Pt5Ni (space group Cmmm, orthorhombic)
functional: PBEsol+DMFT
Sommerfeld coefficient γ: 30.264 mJ/(mol K²)

Sc3Ru2Fe (space group P4/mmm), at 12 GPa
functional: PBEsol+DMFT
Sommerfeld coefficient γ: 33.960 mJ/(mol K²)

Na4(AsO4)(OH) (space group Pnma, orthorhombic)
functional: r2SCAN
CV,m at 50 K: 42 J/(mol K)
CV,m at 100 K: 108 J/(mol K)
CV,m at 200 K: 178 J/(mol K)
CV,m at 298 K: 211 J/(mol K)
CV,m at 600 K: 248 J/(mol K)
CV,m at 1000 K: 260 J/(mol K)

Co2Pt (space group Cmcm, orthorhombic)
functional: r2SCAN
energy above the ground-state hull: 40 meV atom⁻¹
energy of cohesion: 5.13 eV per atom
electronic density of states at the Fermi level N(EF): 0.53 per eV per atom
unenhanced Sommerfeld coefficient γ: 3.72 mJ/(mol K²)
mass per unit volume: 13.94 g/cc
ΔHf (incl. SOC): -0.078 eV per atom

CaRhBi2 (space group Cmcm, orthorhombic)
functional: r2SCAN+rVV10
energy above the ground-state hull: 55 meV atom⁻¹
energy of cohesion: 3.82 eV per atom
electronic density of states at the Fermi level N(EF): 0.30 per eV per atom
unenhanced Sommerfeld coefficient γ: 2.80 mJ/(mol K²)
mass per unit volume: 9.44 g/cc
ΔHf (incl. SOC): -0.492 eV per atom

Na5Sn2 (space group R-3m, rhombohedral)
functional: r2SCAN
energy above the ground-state hull: 0.0 meV atom⁻¹
energy of cohesion: 1.94 eV per atom
electronic density of states at the Fermi level N(EF): 0.25 per eV per atom
unenhanced Sommerfeld coefficient γ: 4.20 mJ/(mol K²)
mass per unit volume: 3.11 g/cc
ΔHf (incl. SOC): -0.242 eV per atom

WMo3N6 (space group P63/mcm, hexagonal)
functional: PET-MAD, harmonic, at constant volume, on a structure that the potential relaxed and DFT didn't
lattice specific heat Cv at 298 K (harmonic phonons, ML potential): 177 J/(mol K)

YFe2P2 (space group I4/mmm, tetragonal)
functional: PBEsol+DMFT
Sommerfeld coefficient γ: 6.890 mJ/(mol K²)

calcium ferrite-type MgAl2O4 (space group Pnma)
functional: harmonic phonons in HSE06 (as a correction to r2SCAN's)
vibrational entropy at 298 K (HSE06): 86.1 J/(mol K)
harmonic vibrational specific heat Cv at T = 298 K calculated with HSE06: 116.9 J/(mol K)
HSE06 ratio of the top to the bottom of the first phonon gap (1 if gapless): 1
HSE06 highest zone-center phonon frequency without the non-analytical correction: 866 cm-1
wavenumber of the largest imaginary mode at the HSE06 level (written as negative, 0 if absent): 0 cm-1
HSE06 frequency of the softest zone-centre optic mode (negative when imaginary): 115 cm-1
experiment: MgAl2O4 (Fd-3m): standard entropy = 80.59 J/(mol K) (298 K); MgAl2O4 (cubic spinel, Fd-3m): highest zone-centre phonon = 768 cm⁻¹ (single crystal, confocal Raman); MgAl2O4 (spinel, Fd-3m): heat capacity = 120 J/(mol K)

Sc4PtNi2Ge (space group R-3m)
functional: PBEsol+DMFT
Sommerfeld coefficient γ: 15.608 mJ/(mol K²)

Mg3ZrAu2 (space group Pmc21, orthorhombic)
functional: r2SCAN
energy above the ground-state hull: 39 meV atom⁻¹
energy of cohesion: 3.42 eV per atom
electronic density of states at the Fermi level N(EF): 0.51 per eV per atom
unenhanced Sommerfeld coefficient γ: 7.14 mJ/(mol K²)
mass per unit volume: 8.03 g/cc
ΔHf (incl. SOC): -0.495 eV per atom

LaCo2AsN (space group Cmcm, orthorhombic), (100) facet, thickness t = 3.7 Å
functional: PBEsol+DMFT
Sommerfeld coefficient γ: 44.245 mJ/(mol K²)

PdSn2 with indium occupying 8 out of 16 tin sites
functional: r2SCAN
excess volume relative to the pure elements: -7.34 %
formation enthalpy: -0.466 eV/atom
E_hull (compound itself excluded from the hull): -0.0083 eV/atom

SrInAl (space group Pnma)
functional: r2SCAN
energy above the ground-state hull: 17 meV atom⁻¹
energy of cohesion: 3.04 eV per atom
electronic density of states at the Fermi level N(EF): 0.21 per eV per atom
unenhanced Sommerfeld coefficient γ: 1.50 mJ/(mol K²)
mass per unit volume: 4.64 g/cc

gamma-iron disilicide (FeSi2), ε_biax = +1.5% in the (111) plane
functional: PBEsol+DMFT
Sommerfeld coefficient γ: 9.378 mJ/(mol K²)

WCo2Al3 (space group P4/mmm, tetragonal)
functional: PBEsol+DMFT
Sommerfeld coefficient γ: 16.374 mJ/(mol K²)